Simulation summary

The (111) face of tetragonal BaLaAlTiO6 [#100] was studied in DFT-PBEsol, where its specific surface energy equals 1.27 J/m².
Within r2SCAN shifted to the HSE06 gap, monoclinic Na2Cu(AsO4)(CO3) [#11] is found to have an index of refraction at 13° to the a-axis for a wavelength of 589 nm of 1.90, a refractive index (589 nm, 13° from c) of 2.37 and a real part of the refractive index at 589 nm with the electric field 7° off the b axis of 2.39.
monoclinic Sc3Ag8 intermetallic [#12] was studied in DFT-r2SCAN, where its intensity reflection coefficient at 450 nm equals 45 %, its intensity reflection coefficient at 550 nm equals 51 %, its intensity reflection coefficient at 633 nm equals 55 % and its intensity reflection coefficient at 650 nm equals 56 %.
hexagonal LaZn5(11-21)/orthorhombic AlGaN2(010) [wurtzite (10-10)] was studied in r2SCAN+rVV10, where its closest atomic contact across the interface equals 1.96 Å and its interface dipole equals -0.816 eV.
CrSnMoO6 [P42nm] was studied in r2SCAN+U, where its saturation magnetic polarisation Js equals 0.47 T.
monoclinic CaAl4O7(110)/cubic Ge(111) was studied in r2SCAN+rVV10, where its work per unit area to separate the interface into two free surfaces equals 1.39 J/m², its closest atomic contact across the interface equals 1.90 Å and its interface dipole equals -1.62 eV.
Within r2SCAN+rVV10, Ti0.38Zr0.28Y0.21Lu0.13O1.83 glass (remark: a learned potential made the glass) is found to have a harmonic vibrational heat capacity per unit mass at 500 K of 0.551 kJ/(kg K) and a harmonic vibrational heat capacity per unit mass at 600 K of 0.569 kJ/(kg K).
Within r2SCAN+rVV10, the 237Np Mössbauer parameters of monoclinic Na3Pa2NpSe6 (sodium protactinium neptunium selenide) [#12] is found to have an isomer shift (IS) at the Np site relative to NpAl2 of 22 mm/s.
Mg2InNpO6 [R3] was studied in DFT-r2SCAN, where its electron effective mass equals 43.00 m₀.
Within DFT-HSE06, a copper interstitial defect in Hf–O glass (33.3 at.% Hf and 66.7 at.% O) (mean across sites) (remark: this method failed its lab check; a learned potential made the glass) is found to have an effective correlation energy U for charge state +2 of 1.63 eV, an effective correlation energy U for charge state +1 of 2.80 eV and an effective correlation energy U for charge state 0 of -0.73 eV.
Within DFT-HSE06, Ag3SeF [R3] (on the lattice of Ag3SF) is found to have a computed Eg^dir of 1.775 eV.
Within r2SCAN+U, monoclinic Li4CoPtO6 (lithium cobalt platinum oxide) [#5] is found to have a mean-field transition temperature TMF of 5.3 K, a Curie-Weiss temperature θCW of 5.3 K, a spin wave (SW) bandwidth WSW of 5.1 meV, a magnon stiffness constant D of 4.4 meV Å² and an exchange stiffness A of 0.02 pJ/m.
Within DFT-r2SCAN, tetragonal iron monoaluminide (FeAl) [#123] is found to have a crystallographic density Dx of 5.46 g/cm³, a ΔE vs. competing phases of 47 meV atom⁻¹, a cohesive energy of the solid of 4.33 eV per atom and an electronic DOS g(EF) of 0.50 per eV per atom. As measured, FeAl (Pm-3m) has a density of 5.56 g/cm³.
Within DFT-r2SCAN, the (0001) surface of Bi2(SO4)3 [R-3] (ending in Bi over 3 O) is found to have a specific surface energy of 0.24 J/m².
La2Cu2Al [Immm] was studied in DFT-r2SCAN, where its Im ε_inter at ħω = 3 eV equals 7.2 and its Im ε_inter at ħω = 5 eV equals 7.2.
orthorhombic AlPSe4 [#23] (evaluated at temperature T = 300 K) was studied in r2SCAN+rVV10, where its lattice thermal conductivity κL in the a direction equals 8.3 W/(m·K), its lattice thermal conductivity along [010] equals 0.55 W/(m·K) and its κph ∥ c equals 0.78 W/(m·K).
Within r2SCAN+rVV10, trigonal La3SbSe2 [#164] is found to have a principal EFG component Vzz at the Sb site of 1.53 ×10²¹ V/m², a Sb quadrupolar asymmetry parameter ηQ of 0.00, a modulus of the antimony nuclear quadrupole coupling e²Qq/h of 20.1 MHz, a position of the highest-frequency peak in the antimony NQR spectrum of 6.03 MHz, a principal EFG component Vzz at the Se site of -1.28 ×10²¹ V/m² and a Se quadrupolar asymmetry parameter ηQ of 0.00.
PtGeTe [P213] was studied in DFT-r2SCAN, where its incompressibility equals 121 GPa.
Within DFT (LDA), the (100) face of rutile vanadium(IV) oxide [#136] (thickness t = 4.5 Å) is found to have a near-Fermi-level density of states (DOS, window half-width ≈ 0.2 eV) of 0.422 states/eV per atom, a spin polarization near EF of 98.02 % and a maximum site-projected spin moment of 1.159 μ_B.
rhombohedral Ca4PdAu2Ag intermetallic [#166] was studied in PET-OMat-S (machine-learned potential), where its stiffness matrix element C44 equals 16.99 GPa, its ν_VRH equals 0.328, its polycrystalline longitudinal sound velocity equals 3.277 km s⁻¹, its S-wave velocity of the polycrystalline material equals 1.657 km s⁻¹ and its elastic Debye temperature θD equals 191.4 K.
Within DFT-r2SCAN, orthorhombic Y2MnO2Se2 [#36] is found to have an E_form of -2.65 eV per atom.
Within r2SCAN+U shifted to the HSE06 gap, monoclinic AlCrW2O8 (aluminum chromium tungsten oxide) [#13] is found to have a computed absorption onset relative to the band gap of 0.05 eV, a direct absorption onset at α = 10 μm⁻¹ of 3.17 eV, a direct optical absorption coefficient α at λ = 589 nm of 4.9 per μm and an ideal solar cell efficiency η (thickness L = 0.5 μm, direct absorption) of 30.8 %.
SrAl2S4 [I422] was studied in PET-MAD-S 1.6+D3(BJ) (machine-learned potential), where its lowest optical-branch frequency at the BZ center (negative for an imaginary mode) equals 74.10 cm-1.
Within r2SCAN+rVV10, monoclinic KCr5Te8 (potassium chromium telluride) [#12] is found to have a DOS at the Fermi level of 0.25 per eV per atom.
Within DFT-PBEsol, FeSn [Cmmm] is found to have an atomic volume of 17.1 Å³ per atom. When FeSn (P6/mmm) is measured, the volume is 18.15 Å³/atom (diffraction).
Within DFT-r2SCAN, HfTi4Fe5 [P4/mmm] is found to have a principal EFG component Vzz at the Hf site of -3.03 ×10²¹ V/m², a Hf quadrupolar asymmetry parameter ηQ of 0.00, a modulus of the hafnium nuclear quadrupole coupling e²Qq/h of 247 MHz and a position of the highest-frequency peak in the hafnium NQR spectrum of 52.8 MHz.
Within DFT-r2SCAN, hexagonal Sc6PdSn2 intermetallic [#189] is found to have an atomic volume of 22.7 Å³ per atom.
A hydrogen interstitial defect in trigonal Ge3SiO [#143] was studied in r2SCAN, against HSE06's band edges, where its donor transition level below the conduction band minimum equals 0.45 eV, its ionization energy of the deepest defect level, measured from the nearer band edge equals 0.45 eV and its E_f(H_i⁺, EF = E_VBM) equals 1.07 eV.
Within DFT-r2SCAN, monoclinic Ba2CuAu2 intermetallic [#12] is found to have a D(EF) with spin-orbit interaction of 0.55 per eV per atom.
rhombohedral hafnium(IV) sulfide (HfS2) [#166] was studied in r2SCAN+rVV10, where its energy above hull (E_hull) equals 7 meV atom⁻¹, its cohesive energy of the solid equals 6.08 eV per atom, its crystallographic density Dx equals 5.87 g/cm³ and its formation energy with SOC equals -1.796 eV per atom. Experiment gives HfS2 (P-3m1) a density of 6.03 g/cm³.
Within r2SCAN+U, orthorhombic BaLuCo4O7 (barium lutetium cobalt oxide) [#33] is found to have an occupation n_5p per Ba atom of 5.9, a band center ε_5p − E_VBM of occupied Ba states of -12.07 eV, an occupation n_5d per Lu atom of 1.2, a band center ε_5d − E_VBM of occupied Lu states of -3.69 eV, an occupation n_4f per Lu atom of 14 and a band center ε_4f − E_VBM of occupied Lu states of -2.42 eV.
Within DFT-r2SCAN, Y3Ga5O12 [Ia-3d] is found to have an elastic stiffness constant C11 of 288 GPa, an elastic stiffness constant C12 of 119 GPa and an elastic stiffness constant C44 of 93.9 GPa. When Y3Ga5O12 (Ia-3d) is measured, the C11 is 287 GPa (single crystal), the C12 is 117.3 GPa (garnet, single crystal, 300 K) and the C44 is 95.5 GPa (garnet, single crystal, 300 K).